DFT results

According to PBEsol, rhombohedral Sb (R-3m) (-2% biaxial strain in the (10-10) plane) (remark: doubtful) has a D(E) averaged from about 0.2 eV below to about 0.2 eV above EF of 0.109 states/eV per atom and a direction-averaged ρλ of 48.52 10⁻¹⁶ Ω m².
According to PBEsol, TiVC2 (P4/mmm) has a direction-averaged ρλ of 9.276 10⁻¹⁶ Ω m², a ρλ figure of merit for basal-plane transport of 10.05 10⁻¹⁶ Ω m², a bulk resistivity × MFP, c direction of 8.036 10⁻¹⁶ Ω m², a ν (Hill average) of 0.205, a polycrystalline longitudinal sound velocity of 10.32 km s⁻¹ and a transverse sound velocity vt of the polycrystalline aggregate of 6.287 km s⁻¹.
According to r2SCAN, L12 TbTl3 has a volume per atom of 26.4 Å3/atom. Measurements on it find a volume of 25.61 Å³/atom (diffraction).
At the GFN1-xTB (tight binding) level, InGaN2 (P-4m2) (uniaxial strain ε = -2.4% along [001]) shows a volume per atom of 14.7 Å3/atom.
At the r2SCAN level, NaOsO3 (R-3) shows a D_calc of 6.93 g cm⁻³, an energy above the lowest-energy combination of other phases of 26 meV atom⁻¹ and an E_coh of 4.95 eV/atom.
At the HSE06 level, Sr2YTaO6 (strontium yttrium tantalate) (I4/m) shows a computed smallest direct gap of 5.52 eV, a D_calc of 6.38 g cm⁻³ and an energy above the lowest-energy combination of other phases of 16 meV atom⁻¹. Experiment gives Sr2YTaO6 (P21/c) an optical gap of 4.7 eV (at room temperature, from the onset of optical absorption).
According to MACE-MPA-0 (machine-learned potential), HfTiNbN3 (I4mm) has a ΔHf of -1.52 eV/atom.
According to mBJ, zircon-type yttrium orthovanadate has a computed band gap of 3.74 eV. Experimentally, YVO4 (I41/amd) has a band gap of 3.7 eV (phosphor host, Eu activated).
At the r2SCAN level, Li2Mg3Si2 (R3m) shows a volume per atom of 18.2 Å3/atom.
According to LDA, alpha-Zr (P63/mmc) (remark: doubtful) has a mean magnitude of the group velocity on the Fermi surface of 2.910 10⁵ m/s.
According to r2SCAN, tapiolite-(Mn) (manganese tantalate) has a magnetic moment per atom of 0.00 μ_B/atom.
According to PBE, Ce2Co3Ga (R-3m) has a magnetic moment per atom of 0.00 μ_B/atom.
At the the study of a defect (r²SCAN, against HSE06's band edges, with one trapped carrier's self-interaction removed) level, Sc(Zr) in Zr2ON2 (Iba2) shows a formation energy of the defect with the Fermi level at mid-gap, under growth conditions that favour it of 1.40 eV, an acceptor-related emission peak energy of 2.30 eV and a classical capture barrier height in the configuration coordinate diagram of 3.17 eV.
At the rev-vdW-DF2 level, a 2D slab of B2CTe (R3m) (1 ML) shows an energy of cleavage of 0.67 J m⁻².
At the PBEsol level, NbMo (Pm-3m) (remark: doubtful) shows a mean magnitude of the group velocity on the Fermi surface of 8.540 10⁵ m/s.
At the r²SCAN+D4 level, HgUO3 (Pm-3m) shows a D_calc of 10.46 g cm⁻³, an energy above the lowest-energy combination of other phases of 169 meV atom⁻¹ and a total density of states (TDOS) at EF of 0.68 per eV per atom.